r2SCAN+U predicts that BaZnMoF$_{7}$ (P2$_{1}$/c, monoclinic) has a bulk modulus of 59 GPa.
DFT (r2SCAN) gives Ca4BiPO (I4mm) a bulk modulus of 53 GPa.
DFT (r2SCAN) gives TaPd$_{6}$Au (P4/mmm, tetragonal) a bulk modulus of 192 GPa.
DFT (PBEsol) predicts that Y$_{2}$Sc$_{2}$BiS$_{3}$ (Cmmm, orthorhombic) has a bulk modulus of 89 GPa.
DFT (r2SCAN) predicts that AlAs (P42/mnm) has a bulk modulus of 69 GPa. In the lab, AlAs (F-43m) shows a bulk modulus of 74 GPa (X-ray diffraction in a diamond anvil cell).
DFT (r2SCAN) gives Ni3VS4 (P-43m) a bulk modulus of 53 GPa.
r2SCAN+rVV10 gives Rb$_{3}$Ag$_{3}$Bi$_{2}$ (R-3m, rhombohedral) a bulk modulus of 20 GPa.
r2SCAN+U predicts that SrFeAlO$_{4}$ (I-4, tetragonal) has a bulk modulus of 56 GPa.
MACE-MPA-0 (machine-learned potential) gives TiNb3Si8 (Cm) a bulk modulus of 168 GPa.
r2SCAN+rVV10 gives Tl$_{3}$TaSe$_{3}$S (R3m, rhombohedral) a bulk modulus of 26 GPa.
DFT (r2SCAN) predicts that LaGa2Al (Amm2) has a bulk modulus of 68 GPa.
DFT (r2SCAN) gives potassium perrhenate (KReO$_{4}$) (I4$_{1}$/a, tetragonal) a bulk modulus of 25 GPa. Experiment gives it a bulk modulus of 18 GPa.
r2SCAN+rVV10 predicts that GeSiSe3 (P-31m) has a bulk modulus of 35 GPa.
DFT (r2SCAN) gives LaRh$_{2}$PtB (P4/mmm, tetragonal) a bulk modulus of 178 GPa.
DFT (r2SCAN) gives YBi(PO$_{4}$)$_{2}$ (I-4m2, tetragonal) a bulk modulus of 138 GPa.
r2SCAN+U gives chromium(II) orthosilicate (Cr$_{2}$SiO$_{4}$) (Fddd, orthorhombic) a bulk modulus of 117 GPa. Experiment gives Cr2SiO4 (Fddd) a bulk modulus of 93.7 GPa (single crystal, high-pressure single-crystal X-ray diffraction to 9.22 GPa).